DFT results

Crystal & Space group & Functional & Result & experiment \\
\hline
tetragonal AgMg4Ti & #123 & DFT-PBEsol & elastic constant C33 61.66 GPa; elastic constant C44 58.86 GPa; Drude plasma energy (mean over directions) 4.140 eV; Drude plasma energy (in the basal plane) 4.751 eV; Drude plasma energy (along c) 2.504 eV; resistivity times mean free path, ρλ (mean over directions) 14.58 10⁻¹⁶ Ω m² & - \\
NaCl-type SrTe & - & revPBE & elastic constant C33 67.0 GPa; elastic constant C44 14.7 GPa; elastic constant C66 14.7 GPa & - \\
cubic ILi & #225 & AM05 & elastic constant C33 34.7 GPa; elastic constant C44 14.2 GPa; elastic constant C66 14.2 GPa & C44 = 13.5 GPa (rock salt, single crystal) \\
brucite H2MgO2 & - & HSEsol & elastic constant C33 70.8 GPa; elastic constant C44 28.9 GPa; elastic constant C66 62.9 GPa & C33 = 46.3 GPa (brucite, trigonal, single crystal, 300 K, Brillouin scattering), C44 = 21.7 GPa (brucite, trigonal, single crystal, 300 K, Brillouin scattering) \\
D03 Fe3Si & - & PBE+D3 & elastic constant C33 302 GPa; elastic constant C44 162 GPa; elastic constant C66 162 GPa & C44 = 135 GPa (single crystal, 293 K, ultrasonic) \\
tetragonal CaPd3Sc2 & #123 & DFT-PBEsol & elastic constant C33 132.3 GPa; elastic constant C44 34.96 GPa; Poisson's ratio (Hill average) 0.348; longitudinal speed of sound in a polycrystal 4.431 km/s; transverse speed of sound in a polycrystal 2.138 km/s; elastic Debye temperature 269.8 K & - \\
olivine Mg2O4Si & - & DFT-HSE06 & elastic constant C33 329 GPa; elastic constant C44 81.4 GPa; elastic constant C66 66.5 GPa & - \\
rhombohedral Pb2SnTe4Zn & #166 & DFT (LDA) & elastic constant C33 75.76 GPa; elastic constant C44 21.95 GPa; Poisson's ratio (Hill average) 0.368; longitudinal speed of sound in a polycrystal 3.023 km/s; transverse speed of sound in a polycrystal 1.383 km/s; elastic Debye temperature 151.0 K & - \\
CsCl-type CdTm & - & HSEsol & elastic constant C33 92.3 GPa; elastic constant C44 57.1 GPa; elastic constant C66 57.1 GPa & - \\
FeSi-type CoSi & - & PBE0 & elastic constant C33 332 GPa; elastic constant C44 124 GPa; elastic constant C66 124 GPa & C44 = 115.9 GPa (single crystal, 300 K) \\
hexagonal B4Re & #194 & optB86b-vdW & elastic constant C33 1003 GPa; elastic constant C44 170 GPa; elastic constant C66 220 GPa & - \\
trigonal Cd6SSeTe4 & #156 & DFT-PBEsol & elastic constant C33 73.82 GPa; elastic constant C44 11.84 GPa; Poisson's ratio (Hill average) 0.358; longitudinal speed of sound in a polycrystal 3.328 km/s; transverse speed of sound in a polycrystal 1.564 km/s; elastic Debye temperature 166.0 K & - \\
LiYPo2 & R-3m & DFT-PBEsol & elastic constant C33 50.83 GPa; elastic constant C44 18.52 GPa; Poisson's ratio (Hill average) 0.253; longitudinal speed of sound in a polycrystal 2.897 km/s; transverse speed of sound in a polycrystal 1.665 km/s; elastic Debye temperature 178.1 K & - \\
rhombohedral La2Rh3Zn & #166 & DFT-HSE06 & elastic constant C33 228.6 GPa; elastic constant C44 22.86 GPa; Poisson's ratio (Hill average) 0.353; longitudinal speed of sound in a polycrystal 4.089 km/s; transverse speed of sound in a polycrystal 1.946 km/s; elastic Debye temperature 244.6 K & - \\
trigonal As2Sc3Se & #164 & DFT-PBEsol & elastic constant C33 146.2 GPa; elastic constant C44 74.70 GPa; Poisson's ratio (Hill average) 0.232; longitudinal speed of sound in a polycrystal 5.766 km/s; transverse speed of sound in a polycrystal 3.405 km/s; elastic Debye temperature 414.6 K & - \\
trigonal Ni31Si12 & #150 & BLYP & elastic constant C33 222 GPa; elastic constant C44 46.7 GPa; elastic constant C66 48.0 GPa & - \\